TaNbC [P3m1, no. 156], neutral vacancy on the Nb sublattice, 27-atom cell, from the pure elements by PET-MAD-S 1.6 (machine-learned potential) → defect formation enthalpy ΔHf 4.58 eV
cesium hexafluorohafnate [Fm-3m, no. 225] by DFT (r2SCAN) → calculated smallest direct band-gap energy Eg,dir 8.30 eV
FeCo3Al2 [P-3m1, no. 164] by DFT (r2SCAN) → density ρ 7.02 g/cm3, energy relative to the most stable decomposition products 25 meV atom⁻¹, crystal binding energy relative to isolated atoms 4.75 eV/atom, total DOS at the Fermi energy 0.34 per eV per atom
triiron silicide [Pm-3m, no. 221], on the lattice of Fe3Ge by PET-OMat-S (machine-learned potential) (remark: without LO-TO splitting) → highest phonon wavenumber at q = 0 (without LO–TO splitting) 306 cm⁻¹
NaBiMgO4 [Imma, no. 74] by hybrid DFT (HSE06) → calculated smallest direct band-gap energy Eg,dir 2.49 eV
LaGaH6 [R-3, no. 148], temperature: 300, bands: hse06, carriers: holes, doping: 19 by strained cells' levels (r²SCAN, without spin-orbit coupling) → deformation potential constant for holes 0.9 eV
LaMg2As2 [P-3m1, no. 164] by DFT-PBEsol → resistivity ρ at 300 K 41.7 μΩ·cm
Zn7Au2S8 [F-43m, no. 216] by DFT (r2SCAN) → calculated smallest direct band-gap energy Eg,dir 0.43 eV
Ba–O pair in the 10 nm Ga17In19N36 layer by VASP (PBE+U) → trap energy measured from the top of the valence band 0.6001 eV, Eb (electron capture) 0.180 eV, log₁₀ of the Shockley-Read-Hall (SRH) carrier lifetime -8.61 s
LuAlCO [P-3m1, no. 164] by DFT (r2SCAN) → E_form -1.88 eV/atom
AsTeI [P3m1, no. 156] by r²SCAN+D4 → electron DOS mass 0.97 m₀, smallest vertical gap to the next band up among states near the conduction band edge 0.33 eV, minimum directional electron effective mass 0.51 m₀, electron effective mass in the heaviest direction 0.82 m₀, splitting between the lowest and next conduction bands at the conduction band minimum 0.38 eV, hole density-of-states effective mass 3.39 m₀
Be2BC [P-3m1, no. 164] by DFT (r2SCAN) → density ρ 2.59 g/cm3, crystal binding energy relative to isolated atoms 5.30 eV/atom, total DOS at the Fermi energy 0.01 per eV per atom
K2CuBr3 [Pnma] by r²SCAN+rVV10 → calculated Eg 2.43 eV
GaAlTe2 [Pna21] by hybrid DFT (HSE06) → calculated Eg 1.50 eV
ZrRuN2 [R-3m], -2% biaxial strain in the (0001) plane by PET-OMAD-S+D3(BJ) (machine-learned potential) → frequency of the lowest Γ-point optical mode (negative values denote imaginary frequencies) 87.40 cm⁻¹
CeNi5SnSi2 [Cmcm] by DFT (r2SCAN) (remark: the magnetic order is undecided) → maximum magnetic moment on an individual atom 0.94 μB, spontaneous magnetization 0.09 T, unsigned degree of spin polarisation at EF 13 %, energy change from FM to the most stable non-FM ordering 0.0 meV per magnetic atom
Li2BeTiS4 [I-4, no. 82] by DFT (r2SCAN) → E_form -1.40 eV/atom
hcp yttrium [P63/mmc, no. 194] by DFT-PBEsol → atomic volume 31.3 Å^3/atom [observed: volume 33.18 Å³/atom (diffraction)]
Li2CuGa [P4/nmm] by DFT (r2SCAN) → density ρ 4.42 g/cm3, energy relative to the most stable decomposition products 92 meV atom⁻¹, crystal binding energy relative to isolated atoms 2.63 eV/atom
AgAu2 [I4/mmm, no. 139] by DFT (r2SCAN) → density ρ 15.90 g/cm3, energy relative to the most stable decomposition products 7 meV atom⁻¹, total DOS at the Fermi energy 0.26 per eV per atom
cesium tellurite [P-3, no. 147] by G0W0 with spin-orbit coupling → calculated Eg 5.99 eV
α-NaFeO2-type SrHfN2 [R-3m, no. 166] by hybrid DFT (HSE06) → calculated smallest direct band-gap energy Eg,dir 1.86 eV
TlTeBrCl6 [P3m1, no. 156] by hybrid DFT (HSE06) → calculated smallest direct band-gap energy Eg,dir 3.27 eV
HgIn [R-3m, no. 166] by r²SCAN with the coupling to phonons → electronic specific heat coefficient γ calculated with r2SCAN 4.68 mJ/(mol K²)
V2Au6AlC [Pm], (001) surface by DFT (r2SCAN) → surface energy per unit area 0.87 J/m^2
V3Re4Si [Im-3m, no. 229] by DFT (r2SCAN) → density ρ 14.16 g/cm3, crystal binding energy relative to isolated atoms 6.49 eV/atom, total DOS at the Fermi energy 0.495 per eV per atom
BiAs3Te6 [Cm, no. 8] by hybrid DFT (HSE06) → calculated smallest direct band-gap energy Eg,dir 0.86 eV
calcium magnesium nitride [P-3m1, no. 164], -0.8% biaxial strain in the (0001) plane by PET-OMat-S+D3(BJ) (machine-learned potential) → E(ε) − E(0) 1.330 meV atom⁻¹, average in-plane stress (tensile positive) -2.111 GPa
K4ZnP2 [R-3m, no. 166] by HSE06@PBE → calculated Eg 1.68 eV
BiScTe3 [C2/m] by r²SCAN+rVV10 → lowest optic-mode frequency ω_opt,min 42 cm⁻¹, wavenumber of the highest vibrational mode at the Brillouin zone center with TO–LO splitting 225 cm⁻¹
silica [P6222, no. 180] by DFT (r2SCAN) → density ρ 2.44 g/cm3, energy relative to the most stable decomposition products 10 meV atom⁻¹, crystal binding energy relative to isolated atoms 6.46 eV/atom [observed: density 2.533 g/cm³ (high quartz (hexagonal, called α in source), high-temperature form), cohesive energy 1859 kJ/mol (β-quartz, 873 K, enthalpy of atomisation from thermochemical data)]
CeCo2As2 [I4/mmm, no. 139] by DFT (r2SCAN) → density ρ 8.17 g/cm3, energy relative to the most stable decomposition products 41 meV atom⁻¹, crystal binding energy relative to isolated atoms 4.58 eV/atom, total DOS at the Fermi energy 0.62 per eV per atom